Computed values

TiGeO3 (R-3) | r2SCAN+U+rVV10 | out-of-plane distance between a layer's outermost nuclei: 4.07 Å | single-layer strain on separation from the parent crystal: 0.0 % | basal spacing of the crystal: 6.45 Å | shortest distance between atoms in adjacent layers: 3.73 Å
hexagonal NpB₂ (neptunium diboride) (P6/mmm) | r²SCAN | atomic volume: 11.6 A^3/atom [lab value: volume 11.49 Å³/atom (diffraction)]
cubic Zr₆PdZn (Pm3̄) | r²SCAN | average volume of zirconium atoms by Bader partitioning: 19.0 Å^3 | average volume of palladium atoms by Bader partitioning: 27.2 Å^3 | average volume of zinc atoms by Bader partitioning: 23.4 Å^3
rhombohedral Cs₂TlRh₃F₁₂ (R3̄m) | r²SCAN | mean net atomic charge of Cs from Bader analysis: 0.95 e | mean net atomic charge of Tl from Bader analysis: 0.89 e | mean net atomic charge of Rh from Bader analysis: 1.69 e | mean net atomic charge of F from Bader analysis: -0.65 e
orthorhombic Sr₂AuAs (Amm2) | r2SCAN+rVV10 | average volume of strontium atoms by Bader partitioning: 20.1 Å^3 | average volume of gold atoms by Bader partitioning: 36.2 Å^3 | average volume of arsenic atoms by Bader partitioning: 37.1 Å^3
tetragonal Ga₂SiTe (I4̄2d) | r²SCAN | κ_lat along the a axis at 300 K from the phonon Boltzmann equation in r2SCAN: 12.26 W/m·K | BTE-calculated b-direction phonon thermal conductivity κ_ph at 300 K in r2SCAN: 12.26 W/m·K | c-axis lattice thermal conductivity at 300 K from the Boltzmann transport equation with r2SCAN: 10.89 W/m·K | Λ_50 at 300 K (phonon BTE, r2SCAN): 156.7 nm | directionally averaged lattice thermal conductivity κ_l at 300 K for a monoisotopic composition (Peierls–Boltzmann equation, r2SCAN): 12.19 W/m·K | r2SCAN BTE 4ph share of heat-carrying phonon scattering at T = 300 K: 9.5 %
cubic BaRhAs (P2₁3) | r2SCAN+rVV10 | shortest Rh–As bond length: 2.39 Å | shortest Ba–Rh bond length: 3.13 Å
inverse spinel magnesium indium sulfide (Imma) | HSE06 | polycrystalline shear modulus G: 29.6 GPa | Young's modulus (isotropic average): 78.5 GPa | isotropic transverse contraction ratio: 0.326
monoclinic Sr₂Ag₂ZrS₅ (C2/m), mobile holes (h⁺) | HSE06+SOC | Seebeck coefficient S at T = 900 K and doping concentration 1e+18 cm⁻³: 601 uV/K | Seebeck coefficient S at T = 900 K and doping concentration 1e+19 cm⁻³: 415 uV/K | Seebeck coefficient S at T = 900 K and doping concentration 1e+20 cm⁻³: 228 uV/K | Seebeck coefficient S at T = 900 K and doping concentration 1e+21 cm⁻³: 100 uV/K
tetragonal TiGa₂Al (I4̄m2) | HSE06 | elastic-constant Debye temperature T_D: 518.8 K
cubic MgTiIrGa (F4̄3m), calculated at 600 K | r²SCAN | frequency at 50% cumulative lattice thermal conductivity: 56 cm-1 | frequency at 90% cumulative lattice thermal conductivity: 137 cm-1
NH4Ge3O4(BO4) (P-1) | r²SCAN | elastic constant C45: -2.9 GPa | elastic constant C46: -2.0 GPa | elastic constant C56: 9.0 GPa
tetragonal YScCu₂ (P4/mmm), (110)-oriented surface, film thickness 7.0 Å | PBEsol | surface energy γ: 1.32 J/m2
orthorhombic VNiRuRh (Pmmm) | r²SCAN | elastic shear modulus: 142 GPa | Young's modulus E: 363 GPa | Poisson ratio: 0.28 | mass per unit volume: 10.3 g/cm³ | bulk modulus: 273 GPa | A_U: 0.83
tetragonal HfGeVO₆ (P4₂nm) | r2SCAN+U | mean net atomic charge of Hf from Bader analysis: 2.75 e | mean net atomic charge of Ge from Bader analysis: 2.56 e | mean net atomic charge of V from Bader analysis: 2.25 e | mean net atomic charge of O from Bader analysis: -1.26 e
tetragonal HfNbN (P4/nmm) | r²SCAN | average volume of hafnium atoms by Bader partitioning: 12.3 Å^3 | average volume of niobium atoms by Bader partitioning: 17.6 Å^3 | average volume of nitrogen atoms by Bader partitioning: 12.2 Å^3
Cr5Se6S2 (P-3m1) | r²SCAN | magnetisation μ_0M: 0.37 T | spin polarisation P(E_F): 74 %
monoclinic Rb₂PbSnBr₆ (P2₁/c) | r2SCAN+rVV10 | centroid of the occupied Sn 5s PDOS (E_VBM = 0): -5.52 eV | number of electrons in occupied 5p states per Sn atom: 1.5 | number of electrons in occupied 4p states per Br atom: 5.5 | centroid of the occupied Br 4p PDOS (E_VBM = 0): -2.73 eV
IrPS (P213) | HSE06 | theoretical VBM–CBM gap: 2.68 eV
hexagonal Mg₃Ir (P6₃cm) | r²SCAN | temperature coefficient of resistance (TCR) at 300 K: 0.36 % per K | resistivity ρ at T = 77 K: 2.2 uOhm cm | 8 nm wire resistivity at 300 K along the best of three axes: 21 uOhm cm | current-weighted electron mean free path at 300 K: 16 nm | transport relaxation time τ_tr (Drude model, 300 K): 19 fs | κ_el at 300 K from the Wiedemann–Franz relation: 58 W/m·K
MgZnO2 (P3m1) | r²SCAN | powder SHG coefficient: 3.41 pm/V | maximum second-order NLO coefficient d for co-polarized fundamental and SH waves: 6.90 pm/V | Miller's ratio: 0.237 pm/V
Ti2Ir3In (P4/mmm) | r²SCAN | compression modulus: 212 GPa
Co–W–B glass (66 at.% Co, 6 at.% W and 28 at.% B) | r²SCAN (remark: a learned potential made the glass) | dens.: 9.21 g/cm³
tetragonal Ag₄Au₅Al (P4/mmm) | r²SCAN | enthalpy of formation: -0.14 eV per atom
monoclinic CuTeSeI (P2₁/c) | r2SCAN+rVV10 | atomic volume: 29.2 A^3/atom
monoclinic ordered AuSe₀.₅S₀.₅ (Cm), mobile holes (h⁺) | r2SCAN+SOC (remark: The undoped crystal's own electrons and holes change the coefficient by 10 μV/K or more up to 10¹⁸ per cm³ at 300 K, up to 10¹⁹ at 600 K and up to 10²⁰ at 900 K, and the second set's often at heavier doping and lower temperature too. Those values, of which some even have their sign reversed, hang on the gap, and on giving electrons and holes the same relaxation time. r2SCAN usually makes a gap too narrow. HSE06 gives these bands a gap of 0.55 eV) | Seebeck coefficient S at T = 900 K and doping concentration 1e+18 cm⁻³: -89 uV/K | Seebeck coefficient S at T = 900 K and doping concentration 1e+19 cm⁻³: -52 uV/K | Seebeck coefficient S at T = 900 K and doping concentration 1e+20 cm⁻³: 190 uV/K | Seebeck coefficient S at T = 900 K and doping concentration 1e+21 cm⁻³: 120 uV/K
monoclinic SiSe₂F₅ (C2/m) | v2-sregTM | electronic density of states near the Fermi level (within about 0.2 eV): 0.116 states/eV per atom
monoclinic BaBiAlO₄ (P2₁/m) | r²SCAN | Ba a-axis RMS displacement at 298 K: 0.100 Å | b-axis RMS displacement of Ba at 298 K: 0.120 Å | root-mean-square displacement of barium along the c axis at 298 K: 0.094 Å | Bi a-axis RMS displacement at 298 K: 0.104 Å | b-axis RMS displacement of Bi at 298 K: 0.118 Å | root-mean-square displacement of bismuth along the c axis at 298 K: 0.094 Å
trigonal Ag₃LaAs₂ (P3̄m1) | PET-MAD-S 1.6 (machine-learned potential) | lowest zone-centre optic mode frequency (negative when imaginary): 67.18 cm-1
Pt3AuBi8 (R-3) | r2SCAN+rVV10 | shortest Pt–Bi bond length: 2.77 Å | shortest Au–Bi bond length: 2.87 Å
YZr2Co3 (P4/mmm) | r²SCAN | atomic volume: 17.4 A^3/atom
CdGa4Sb4Se (R3m) | AMSET without the carriers' screening of phonons (r2SCAN's bands fitted to HSE06's, with spin-orbit coupling) | Seebeck coefficient calculated with AMSET at 600 K and an electron concentration of 10¹⁹ cm⁻³: -184 uV/K | polar optical phonon scattering rate of electrons in the pure crystal at 600 K: 12.1 per ps